DFT results

formula  space group  case  functional  remark  result  experimental value
NaBeVSe3  Cmcm  -  r²SCAN with spin–orbit coupling  -  spin magnetization 0.19 T  -
orthorhombic HgPdRh2O6  Cmmm, orthorhombic  -  DFT-r2SCAN  -  CIELAB lightness L* 66; CIELAB a* -2; b* -3; metric chroma C*_ab 3  -
tetragonal MoPd9Au2  P4/mmm, tetragonal  -  DFT-r2SCAN  -  density of states at the Fermi level 0.94 per eV per atom  -
AlAsO4  P3121  +1.5% biaxial strain in the (0001) plane, other dimensions held  HSE06+BSE  -  binding energy E_bind of the lowest momentum-direct exciton 1.539 eV; E_opt (first bright exciton) 5.184 eV; BSE refractive index at 589 nm 1.648  unstrained AlAsO4 (trigonal, P3121): refractive index = 1.596 (at 589.6 nm)
monoclinic Cr6C3N  C2/m, monoclinic  -  DFT-r2SCAN  -  stiffness matrix element C46 25.3 GPa  -
rhombohedral SiP (silicon phosphide)  R3m, rhombohedral  -  PBEsol+D3(BJ)  doubtful: it relaxed to a cell whose proportions differ from the given one's by over 8%  volume 18.6 A^3/atom  SiP (Cmc21): volume = 20.64 Å³/atom (293 K, diffraction)
HfAuGa  P-6m2  -  DFT-r2SCAN  -  average net Bader charge per Hf atom 1.70 e; average net Bader charge per Au atom -1.52 e; average net Bader charge per Ga atom -0.17 e  -
Mn6SiGeC2  I-42m  -  MACE-MPA-0 (machine-learned potential)  -  volume 10.8 A^3/atom  -